r2SCAN predicts that KSc$_8$Ta$_4$C$_8$Cl$_8$ [R$\bar{3}$m, rhombohedral] has a bulk modulus of 57 GPa.
PBEsol predicts that RbNa$_2$Sc$_3$S$_6$ [Cm, monoclinic] has a bulk modulus of 52 GPa.
PBEsol gives NaCrSe$_2$ [P$\bar{3}$m1, trigonal] a bulk modulus of 53 GPa.
rigid-ion Morse (force field) predicts that rutile SnO2 [P42/mnm] has a bulk modulus of 214 GPa. In experiments on SnO2 (P42/mnm), the bulk modulus is 218 GPa (cassiterite, isothermal).
PBEsol predicts that YZn$_2$Al$_2$ [I4/mmm, tetragonal] has a bulk modulus of 89 GPa.
r2SCAN predicts that CuAu-type CuInS$_2$ has a bulk modulus of 74 GPa. As measured, CuInS2 (I-42d) has a bulk modulus of 75 GPa.
r2SCAN predicts that antifluorite Rb$_2$Te has a bulk modulus of 12 GPa.
r2SCAN+rVV10 predicts that Ti$_2$SbSe$_6$ [C2/m, monoclinic] has a bulk modulus of 34 GPa.
PBEsol predicts that RuCo2Ni [P4/mmm] has a bulk modulus of 241 GPa.
r2SCAN predicts that MgVZn6 [P4/mmm] has a bulk modulus of 86 GPa.
PET-MAD-S 1.6 (machine-learned potential) gives BaSr$_3$Ca$_4$Sn$_4$ [Pm, monoclinic] a bulk modulus of 30 GPa.
SevenNet-l3i5 (machine-learned potential) predicts that Ta$_3$Ti$_2$CN$_4$ [P3m1, trigonal] has a bulk modulus of 280 GPa.